In experiments on HfN (Fm-3m), the resistivity is 33 μΩ cm (295 K, handbook value). When rock-salt hafnium(III) nitride is calculated with r2SCAN, the ρ(300 K) is 16 μΩ cm.
When C12H11ClN4O2Pd (space group #12) is calculated with r2SCAN+rVV10, the electron occupation of the 2p subshell per nitrogen atom is 3.1, the normalized first moment of the occupied N 2p projected density of states about the VBM is -6.24 eV, the electron occupation of the 1s subshell per hydrogen atom is 0.6, the normalized first moment of the occupied H 1s projected density of states about the VBM is -6.76 eV, the electron occupation of the 3p subshell per chlorine atom is 5.8 and the normalized first moment of the occupied Cl 3p projected density of states about the VBM is -1.03 eV.
We ran r2SCAN on Ga3In2NiY3 (space group #189) and found that its mean net atomic charge of Y from Bader analysis is 1.57 e, its mean net atomic charge of Ni from Bader analysis is -0.88 e, its mean net atomic charge of In from Bader analysis is -1.22 e and its mean net atomic charge of Ga from Bader analysis is -0.46 e.
We ran GW (G0W0@r2SCAN) on NiSr2F6 (space group #64) (remark: doubtful) and found that its theoretical band gap is 4.3 eV.
When Cr3Ge (space group #225) (ε_biax = +1% in the (111) plane) is calculated with PBEsol, the net magnetic moment μ is 0.5 μB per atom.
When interstitial gallium (Ga_i) in cubic gallium monoarsenide is calculated with DD-RSH-CAM (remark: further charges may be stable), the E_ZPL (electron capture, initial charge +2) is 1.29 eV, the relaxation energy E_rel (electron capture, initial charge +2) is 0.31 eV, the peak photon energy emitted if electron capture by the +2 charge state is radiative is 0.98 eV and the full width at half maximum of the emission band at room temperature for electron capture at charge +2 is 0.30 eV.
We ran SG4 on Bi2S2Te (space group #139) and found that its lowest q = 0 optical phonon frequency ν_opt (minus sign if imaginary) is -44.89 cm⁻¹.
We ran r2SCANh on CaMn2O4 (space group Pbcm) and found that its Debye temperature (ΘD) is 624 K.
When CmPSe4 (space group #2) is calculated with HSE06, the theoretical Eg (direct) is 2.07 eV and the theoretical band gap with SOC is 2.02 eV.
We ran r2SCAN on L12 Pt3Fe and found that its frequency of the highest phonon mode is 220 cm⁻¹, its mean vibrational frequency is 135 cm⁻¹, its equivalent Debye temperature for the first phonon frequency moment is 259 K, its widest gap in the phonon density of states is 0 cm⁻¹, its ZPE is 25.1 meV atom⁻¹ and its constant-volume specific heat (Cv, 298 K) is 0.150 kJ/(kg K).
We ran r2SCAN on TlGaSe2O8 (space group #12) and found that its E above hull is 0.0 meV atom⁻¹, its cohesive energy is 3.76 eV atom⁻¹, its D_calc is 5.09 g/cm3 and its E_form (SOC) is -1.014 eV atom⁻¹.
When Cu2Zr2P3 (space group #12) is calculated with r2SCAN, the 400–700 nm absorption cross section per volume of a sphere in water in the small-particle limit is 12 μm²/μm³ and the 700–1350 nm absorption cross section per volume of a sphere in water in the small-particle limit is 5.3 μm²/μm³.
We ran r2SCAN shifted to the HSE06 gap on calcium zirconium sulfide (space group #62) and found that its theoretical absorption onset energy minus bandgap is 0.16 eV, its photon energy at which the direct absorption coefficient reaches 10 μm⁻¹ is 2.54 eV, its coefficient of direct absorption for 589 nm light is 0.00 per μm and its theoretical maximum power conversion efficiency of a 0.5 μm thick solar cell from direct absorption is 17.0 %.
We ran r2SCAN on the (10-12) surface of Cr2GeC MAX phase (space group P63/mmc) and found that its specific surface energy is 1.6 J m⁻².
When the cubic cadmium telluride (110)/cubic calcium fluoride (110) interface, lattice match 2 is calculated with r2SCAN+rVV10, the interfacial work of separation is 0.247 J m⁻², the shortest nearest-neighbor distance across the interface is 2.23 Å and the interface dipole potential is 0.826 eV.
When palladium(II) sulfite (space group #11) is calculated with HSE06, the theoretical Eg (direct) is 2.70 eV.
When Hg3Cd3Se2S4 (space group #8) is calculated with r2SCAN, the hole effective mass mh* harmonically averaged over directions is 0.171 m0 and the highest Gamma-point phonon wavenumber of the calculated cell is 280.2 cm⁻¹.
We ran PET-OMat-S (machine-learned potential) on InNi2Sb (space group #187) and found that its c44 is 63.76 GPa, its ν (Hill average) is 0.345, its polycrystalline longitudinal elastic wave velocity vl is 4.313 km/s, its S-wave velocity of the polycrystalline material is 2.096 km/s and its Debye temperature from elastic constants is 270.4 K.
We ran r2SCAN on Cu2RhSc (space group #123) and found that its formation energy from the elements is -0.5 eV atom⁻¹.
We ran r2SCAN on HfRb2Cl2I4 (space group #12) (uniaxially strained by -1% along [100]) and found that its lowest q = 0 optical phonon frequency ν_opt (minus sign if imaginary) is 12.20 cm⁻¹.
When unstrained CaS (Fm-3m) is measured, the smallest direct gap is 5.3 eV. We ran LDA on calcium monosulfide (space group #194) (uniaxially strained by -0.5% along [11-20]) and found that its theoretical direct band gap is 2.566 eV.
When InFeTeO6 (space group #102) is calculated with r2SCAN+U and HSE06, the low-frequency dielectric constant is 14.
When AuCu3Eu2Ge4 (space group #21) is calculated with r2SCAN (remark: doubtful: it includes the strain energy of another functional's geometry), the formation energy from the elements is -0.5 eV atom⁻¹.
We ran r2SCAN on Zn4CoZr5 (space group #123) and found that its mean Zr Bader volume is 16.4 Å3, its mean Co Bader volume is 19.1 Å3 and its mean Zn Bader volume is 19.7 Å3.